(NH4)2SrFe(CN)6 [P21/c] by r²SCAN+rVV10 => theoretical lowest direct bandgap 4.73 eV
trigonal AgO6SbTe [P-31c] by r²SCAN => bulk modulus B 84 GPa
hexagonal tungsten carbide [P-6m2], biaxially strained by +3% in the (11-20) plane, cell otherwise fixed by OFR2 => density of states within about 0.2 eV of the Fermi energy 0.140 states/eV per atom, energy difference ΔE with respect to the unstrained lattice 53.78 meV per atom, average in-plane normal stress (+ tensile, − compressive) 26.54 GPa
tetragonal FeHfO6Ta [P4_2nm] by r²SCAN+U => theoretical bandgap 2.59 eV
LaPdIn2 [Cmcm], (001) surface, ending in In over In by r²SCAN => workfunction 4.08 eV
tetragonal La3N5Ru (100) surface [I4/mcm] by r²SCAN+rVV10 => workfunction 1.46 eV
InNaO6Si2 pyroxene, 300 K by r²SCAN => median free path of the heat carriers 16 nm, median heat-carrier speed 3.5 km s⁻¹, median relaxation time of heat-carrying phonons 4.8 ps
trigonal BaO6RhRu [P312] by r²SCAN => energy above the hull (EAH) 21 meV per atom, E_coh per atom 4.93 eV atom⁻¹, density 5.44 g/cm³
tetragonal FeMn2Si [I4/mmm] by r²SCAN => unscreened plasma frequency 3.89 eV, root mean square (RMS) electron velocity on the Fermi surface 4.12 ×10⁵ m/s, ρ·λ 14.2 ×10⁻¹⁶ Ω m², minimum plasma energy ħω_p 2.29 eV, highest plasma frequency ωp in any direction 4.48 eV, resistivity scaling figure of merit ρλ for the best axis 10.9 ×10⁻¹⁶ Ω m²
orthorhombic tantalum pentoxide (Ta2O5) [Cmmm], under +3.6% shear between [001] and [100] by optB88-vdW => theoretical Eg^dir 2.796 eV; vs measured: unstrained Ta2O5 (Amm2): band gap 4.0 eV (powder, diffuse reflectance)
rhombohedral In2Rh3Sc2 [R-3m] by r²SCAN => shortest Sc–Rh bond length 2.69 angstrom, shortest Rh–In bond length 2.75 angstrom
ZnGa2Al2 [Ibam] by r²SCAN => ε′(633 nm) -33, imaginary relative permittivity (2nk) at 633 nm 38